Calculated properties

| Compound | Space group | Method | Result | expt. |
|---|---|---|---|---|
| Eu2FeN3 | P-1 | DFT-r2SCAN | site-projected magnetic moment of Fe 2.06 μ_B | - |
| Ba3SrIrO6 | R-3c | DFT-r2SCAN | site-projected magnetic moment of Ir 0.47 μ_B | - |
| CaMnIn5 | P4/mmm | DFT-r2SCAN | site-projected magnetic moment of Ca -0.03 μ_B; site-projected magnetic moment of Mn 3.82 μ_B | - |
| LaRuAsF | P4/nmm | DFT-r2SCAN | site-projected magnetic moment of La 0.04 μ_B; site-projected magnetic moment of Ru 0.05 μ_B | - |
| Ni4AgIn | F-43m | DFT-r2SCAN | site-projected magnetic moment of Ni 0.44 μ_B | - |
| NaBa3MoO6 | C2/c | r2SCAN+U | site-projected magnetic moment of Mo 0.53 μ_B | - |
| Ni5Rh6Pt | Cmmm | DFT-r2SCAN | site-projected magnetic moment of Pt 0.36 μ_B | - |
| TiV3Ru4 | Pmmm | DFT-r2SCAN | site-projected magnetic moment of Ti 0.05 μ_B | - |
| Sr2TiRuO6 | P4/mmm | DFT-r2SCAN | site-projected magnetic moment of Ru 1.10 μ_B | - |
| Ag2CuAlS4 | I-4 | DFT-r2SCAN | site-projected magnetic moment of Cu 0.11 μ_B; site-projected magnetic moment of S 0.05 μ_B | - |
| KNiScCl6 | P312 | r2SCAN+U+rVV10 | site-projected magnetic moment of Ni 1.69 μ_B; site-projected magnetic moment of Cl 0.04 μ_B | - |
| SrScSb | P4/nmm | r2SCAN+rVV10 | site-projected magnetic moment of Sr 0.13 μ_B; site-projected magnetic moment of Sc 0.80 μ_B | - |
| MnNi9Si2 | P4/mmm | DFT-r2SCAN | site-projected magnetic moment of Mn 3.57 μ_B | - |
| Rb2KUCl6 | C2/m | r2SCAN+U | site-projected magnetic moment of U 2.72 μ_B | - |
| TiMnRh2 | P4/mmm | DFT-r2SCAN | site-projected magnetic moment of Ti -0.12 μ_B; site-projected magnetic moment of Mn 3.97 μ_B; site-projected magnetic moment of Rh 0.51 μ_B | - |
| MnPaTiO6 | C2/c | r2SCAN+U | site-projected magnetic moment of Mn 3.41 μ_B | - |
| Ti2PdAl3 | P6_3/mmc | DFT-r2SCAN | site-projected magnetic moment of Ti 1.00 μ_B; site-projected magnetic moment of Pd 0.09 μ_B | - |
| USbTe | P4/nmm | r2SCAN+rVV10 | site-projected magnetic moment of U 2.60 μ_B; site-projected magnetic moment of Sb -0.05 μ_B; site-projected magnetic moment of Te -0.07 μ_B | ordered moment = 1.93 μB (tetragonal P4/nmm, single crystal, for U, magnetization) |
| Ca8Mg2Ni | C2/m | DFT-r2SCAN | site-projected magnetic moment of Ni -0.11 μ_B | - |
| CaCo2F6 | P-31m | r2SCAN+U | site-projected magnetic moment of Co 2.65 μ_B; site-projected magnetic moment of F 0.06 μ_B | - |
| LiCaRuF6 | P-31c | DFT-r2SCAN | site-projected magnetic moment of Ru 0.65 μ_B | - |
| Na2TlCeSe4 | P2/m | r2SCAN+rVV10 | site-projected magnetic moment of Ce 0.74 μ_B | - |
| FeIr4Al3 | P4/mmm | DFT-r2SCAN | site-projected magnetic moment of Fe 3.42 μ_B; site-projected magnetic moment of Ir 0.30 μ_B | - |
| CsCeSeF2 | Cmcm | r2SCAN+rVV10 | site-projected magnetic moment of Ce 0.92 μ_B | - |
| KVPS5 | C2/m | r2SCAN+rVV10 | site-projected magnetic moment of V 1.04 μ_B | - |
| BaPd3Rh4O12 | Im-3 | DFT-r2SCAN | site-projected magnetic moment of Pd 0.15 μ_B; site-projected magnetic moment of Rh 0.15 μ_B; site-projected magnetic moment of O 0.08 μ_B | - |
| Fe3Sn | Pm-3m | DFT-r2SCAN | site-projected magnetic moment of Fe 2.81 μ_B; site-projected magnetic moment of Sn -0.12 μ_B | Fe3Sn (P63/mmc): ordered moment = 2.27 μB (single crystal, for Fe, 2 K, SQUID saturation magnetisation per Fe) |
| Ni2VGe | P4/mmm | DFT-r2SCAN | site-projected magnetic moment of Ni 0.58 μ_B; site-projected magnetic moment of V 1.28 μ_B; site-projected magnetic moment of Ge -0.03 μ_B | - |
| TiNbMn2 | Fm-3m | DFT-r2SCAN | site-projected magnetic moment of Ti -0.43 μ_B; site-projected magnetic moment of Nb -0.31 μ_B; site-projected magnetic moment of Mn 0.82 μ_B | - |
| α-dicobalt silicide | - | DFT-r2SCAN | site-projected magnetic moment of Si -0.05 μ_B | - |
| Rb4NaHg3F12 | Im-3m | DFT-r2SCAN | site-projected magnetic moment of Hg 0.12 μ_B | - |
| C22H24N4NiO8 | P-1 | r2SCAN+rVV10 | site-projected magnetic moment of Ni 1.68 μ_B | - |